Simulation summary

Tl2Mn(TeO3)2 (R-3m) by r²SCAN -> magnetic moment 0.00 μB per atom
SrGaN (strontium gallium nitride) (P4/nmm) by r²SCAN -> magnetic moment 0.00 μB per atom
Hf3InB (hafnium indium boride) (Pm-3m) by GGA-PBE -> magnetic moment 0.00 μB per atom
Cs2YInH6 (cesium yttrium indium hydride) (Fm-3m) by HSE -> magnetic moment 0.00 μB per atom
Hf2TiSb3 (hafnium titanium antimonide) (R-3m) by r2SCAN+rVV10 -> magnetic moment 0.00 μB per atom
Zr3Rh4Cd2 (I4/mmm) by r2SCAN+rVV10 -> magnetic moment 0.00 μB per atom
LaPt2Al3 intermetallic (P6/mmm) by DFT-LDA -> magnetic moment 0.00 μB per atom
delafossite cuprous ferrite by r²SCAN -> magnetic moment 0.00 μB per atom; vs experimental value: saturation moment per atom = 1.25 μB (delafossite, rhombohedral, powder, in a saturating field, 8 K, pulsed-field magnetization)
BaPdH3 (Pm-3m) by GGA-PBEsol -> magnetic moment 0.00 μB per atom
Sn2ClF7 (P-4m2) by r2SCAN+rVV10 -> magnetic moment 0.00 μB per atom
thallium(III) fluoride (I-4) by r2SCAN+rVV10 -> magnetic moment 0.00 μB per atom
LaBr3(ClO2)2 (P-1) by r2SCAN+rVV10 -> magnetic moment 0.00 μB per atom
Sr3InGeN2 (P21/m) by r2SCAN+rVV10 -> magnetic moment 0.00 μB per atom
LiMgGaH6 (lithium magnesium gallium hydride) (P42nm) by r²SCAN -> magnetic moment 0.00 μB per atom
La4Pb3 intermetallic (I-43d) by r2SCAN+rVV10 -> magnetic moment 0.00 μB per atom
FeGeSSe (Pmc21) by GGA-PBEsol (remark: not the ground state) -> magnetic moment 0.90 μB per atom
Ni6Be3Si2 (nickel beryllium silicide) (R-3m) by r²SCAN -> magnetic moment 0.00 μB per atom
GaAlSnSb2 (gallium aluminum tin antimonide) (Pnma) by HSE06+D3 -> magnetic moment 0.00 μB per atom
YTiRh (P4/nmm) by r²SCAN -> magnetic moment 0.00 μB per atom
BaLaAlTiO6 (F-43m) by r²SCAN -> magnetic moment 0.00 μB per atom
Zr5PtP (zirconium platinum phosphide) (Cc) by r²SCAN -> magnetic moment 0.00 μB per atom
Rb2PbBr6 (rubidium lead bromide) (I4/m) by r²SCAN -> magnetic moment 0.00 μB per atom
RbMnCl3 (Pm-3m) by r2SCAN+U+rVV10 -> magnetic moment 0.00 μB per atom
pyrite-type RhSe2 (Pa-3) by GGA-PBE -> magnetic moment 0.00 μB per atom